GeSi3 (Cmcm), -2.25% biaxial strain parallel to (001)
functional: r²SCAN0
calculated electronic band gap: 1.5 eV

Sc2NiIn2Sn4 (Cmmm)
functional: r²SCAN+rVV10
calculated electronic band gap: 0.0 eV

CaPdAuGa2 (P4/nmm), (100) surface plane, 4.2 Å thick film
functional: HISS
calculated electronic band gap: 0.0 eV

Ca3SSe2 (P-3m1)
functional: r²SCANh
calculated electronic band gap: 3.1 eV

Fe2VS3 (P21/m)
functional: r²SCAN+rVV10
calculated electronic band gap: 0.3 eV

Sr5ZrTi4O15 (R-3m)
functional: DFT-HSE06
calculated electronic band gap: 3.5 eV
experiment: SrTi0.8Zr0.2O3 (alloy, Pm-3m): band gap 3.19 eV (nanostructure, UV-visible absorption onset)

CaSi (Pnma), no spin
functional: DFT-r2SCAN
calculated electronic band gap: 0.0 eV

InSiO3 (P-31m), under uniaxial strain of -1% in the [1-100] direction
functional: DFT-PBEsol
calculated electronic band gap: 1.8 eV